| crystal | symmetry | case | method | remark | result | experiment |
|---|---|---|---|---|---|---|
| lead titanium oxide (PbTiO₃) | P2/c, #13 | - | r2SCAN | - | highest phonon frequency ω_max 916 cm^-1; maximum longitudinal phonon frequency at the Gamma point 915 cm^-1; first moment of the normalized phonon density of states 317 cm^-1; Debye characteristic temperature from the first moment of the phonon spectrum 609 K; width of the widest forbidden frequency range between phonon bands 162 cm^-1; vibrational zero-point energy 59.0 meV per atom | PbTiO3 (P4mm): Debye temperature = 337 K (polycrystal, calorimetric, specific heat) |
| ScSnZn | Pnma, #62 | neutral missing Zn atom, 24-atom cell, from the pure elements | HSE06 | doubtful: it includes the strain energy of another functional's geometry | formation energy 0.1 eV | - |